DFT results

Calculations on ZnMnSe2 (No. 160) with DFT (r2SCAN) yield a Zn 3d PDOS per atom integrated over occupied states of 10, a Zn 3d-band center vs. VBM (occupied states) of -6.66 eV, a Mn 3d PDOS per atom integrated over occupied states of 5.3, a Mn 3d-band center vs. VBM (occupied states) of -2.65 eV, a Se 4p PDOS per atom integrated over occupied states of 5.1 and a Se 4p-band center vs. VBM (occupied states) of -2.70 eV.
Calculations on CuMnGaS3 (No. 8) with DFT (r2SCAN) yield a ΔHf of -0.8 eV/atom.
With a learned potential, we obtain for a-SiO2-Al2O3 (molar ratio 85.1:14.9) a mass density of 2.301 g/cc, an atom density of 68.909 atoms/nm³ and a mean cation co-ordination number of 4.033.
Calculations on CaSbO2Cl (No. 11) with HSE06+BSE yield an electron–hole binding energy of the lowest direct excitonic state of 0.735 eV, a lowest bright exciton energy of 4.247 eV and a 589 nm refractive index with excitonic contributions included of 2.136.
With hybrid DFT (HSE06), we obtain for the (100) surface of NbW4Mo2 (Fmm2) (7.9 Å film) an electron work function of 4.1 eV.
With DFT (r2SCAN), we obtain for LaNiRhSnSb (No. 129) a magnitude of the Ni quadrupole coupling constant of 3.76 MHz, a max. NQR freq. (Ni) of 1.88 MHz, a zz component of the Rh electric-field-gradient tensor in its principal axis system of -3.62 ×10²¹ V/m², a ηQ(Rh) of 0.00, a zz component of the Sn electric-field-gradient tensor in its principal axis system of -3.33 ×10²¹ V/m² and a ηQ(Sn) of 0.00.
Calculations on Sr2ZnInO5 (No. 36) with hybrid DFT (HSE06) yield a theoretical minimum direct energy gap of 1.70 eV.
With DFT (r2SCAN), we obtain for spinel ZnAl2Se4 a ρ of 4.86 g/cc, an energy relative to competing phases of 42 meV per atom and an atomisation energy per atom of 3.63 eV/atom. In the lab, ZnAl2Se4 (Fd-3m) shows a density of 4.84 g/cm³ (spinel, high-pressure phase, made at 4.5 GPa and 400 C, X-ray density).
Calculations on Ba2Zn6In (No. 164) with DFT (r2SCAN) yield a perceptual lightness L* of 84, an a* coordinate in CIELAB color space of 4, a colour coordinate b* of 0.00 and a CIELAB chroma C* of 4.
Calculations on Ag3Co2Cl8 (C2/m) with hybrid DFT (HSE06) yield a highest Co on-site moment magnitude within atom-centered spheres of 2.57 μ_B and a highest Ag on-site moment magnitude within atom-centered spheres of 0.18 μ_B.
Calculations on a Ho substitutional on Mg (HoMg) in 6H-RbMgF3 (Wyckoff site 2a, x = 0, y = 0, z = 0) with DD-RSH-CAM (remark: 4f levels left out) yield a donor level (+/0) above Ev of 11.39 eV, a donor level (+/0) below Ec of 2.21 eV, an acceptor level (0/-) above Ev of 13.22 eV and an acceptor level (0/-) below Ec of 0.38 eV.
Calculations on C8H6Se2 (No. 14) (at 3 GPa) with HSE06+D3(BJ) yield a theoretical lowest direct band-gap energy E_dir of 3.176 eV.
Calculations on conduction electrons in Bi2Ge3Se6 (No. 160) with r2SCAN + SOC (remark: The undoped crystal's own electrons and holes change the coefficient by 10 μV/K or more up to 10²¹ per cm³ at 300 K, up to 10²¹ at 600 K and up to 10²¹ at 900 K, and the second set's often at heavier doping and lower temperature too. Those values hang on the overlap, and on giving electrons and holes the same relaxation time. r2SCAN can close a real gap. HSE06 gives these bands no gap) yield a thermopower at 900 K for a doping level of 1e+18 cm⁻³ of -10 uV/K, a thermopower at 900 K for a doping level of 1e+19 cm⁻³ of -10 uV/K, a thermopower at 900 K for a doping level of 1e+20 cm⁻³ of -11 uV/K and a thermopower at 900 K for a doping level of 1e+21 cm⁻³ of -18 uV/K.
Calculations on P-4m2 AlGaAs2(100) [zincblende (110)] on I-42d CdSiAs2(110) with hybrid DFT (HSE06) (remark: not checked against measurements) yield a valence band offset ΔEv (positive if lower in the substrate) of -0.06 eV and a conduction band offset ΔEc (positive if lower in the substrate) of 0.24 eV.
With DFT (r2SCAN), we obtain for BaSm2PdO5 (P4/mbm) an atomic volume of 15 Å^3/atom. When BaSm2PdO5 (P4/mbm) is measured, the volume is 14.52 Å³/atom (diffraction).
Calculations on a Pd substitutional on Ta (PdTa) in cubic KTaO3 (1 out of 7) with PET-OMat-S (machine-learned potential) yield a substitution energy of 10.7 eV.